Computed values

Compound	Space group	Method	Remark	Formation energy from the elements [eV per atom]	lab value
ZrReNi2B2	Cmmm	DFT-r2SCAN	-	-0.50	-
Cd7Se6Br2	P-4m2	r2SCAN+D4	-	-0.79	-
CGePb	P3m1, trigonal	DFT-PBE	doubtful: it includes the strain energy of another functional's geometry	0.86	-
Hf2TiC2N	P3m1	PET-OMAD-S (machine-learned potential)	-	-1.33	-
titanium orthosilicate (TiSiO4)	F-43m, cubic	LAK	-	-3.13	-
rock-salt cadmium selenide	-	DFT-r2SCAN	-	-0.65	CdSe (P63mc): formation enthalpy = -144.4 kJ/mol (298 K, third-law analysis of optical vapour pressures and published emf data)
hydroxylborite (BH3Mg3O6)	-	r2SCAN+rVV10	-	-2.33	-
C2TiZr	I4_1/amd, tetragonal	DFT-r2SCAN	-	-0.97	-
orthorhombic perovskite iron(II) titanate	-	r2SCAN+U	-	-2.53	FeTiO3 (ilmenite, R-3): formation enthalpy = -1239 kJ/mol (298 K)
thiophosphoryl fluoride (PSF3)	Pnma, orthorhombic	r2SCAN+D4	-	-2.12	-
CGeTh3	Pm-3m, cubic	DFT-r2SCAN	-	-0.33	-
SrPd2Zn2	I4/mmm	r2SCAN+rVV10	-	-0.54	-
Ag3TaTe4	P-43m, cubic	r2SCAN+rVV10	-	-0.21	-
Cd2AsCl	P-4m2	r2SCAN+rVV10	-	-0.57	-
BCo2Fe	Pnma, orthorhombic	DFT-r2SCAN	-	-0.18	-
Br4CaH4Sr3	P4mm, tetragonal	HSE06+D3	-	-1.60	-
Sr4SnSi3	Pmm2	DFT-r2SCAN	-	-0.58	-
B4Ir3Tm	P6_3/m, hexagonal	DFT-PBE	-	-0.55	-
ThNiGe	F-43m	DFT-r2SCAN	-	-0.75	-
Nb6IrSi	Pm-3	DFT-r2SCAN	-	-0.43	-
AgBr2Cu	P-4m2, tetragonal	PET-OMat-S (machine-learned potential)	doubtful: it includes the strain energy of another functional's geometry	-0.31	-
monocalcium aluminate (CaAl2O4)	P2_1/m, monoclinic	DFT-r2SCAN	-	-3.31	CaAl2O4 (orthorhombic): formation enthalpy = -2326 kJ/mol
CdSSeZn	Pmm2, orthorhombic	DFT-HSE06	-	-0.82	-
LuBSe3	R-3c	DFT-PBEsol	-	-0.80	-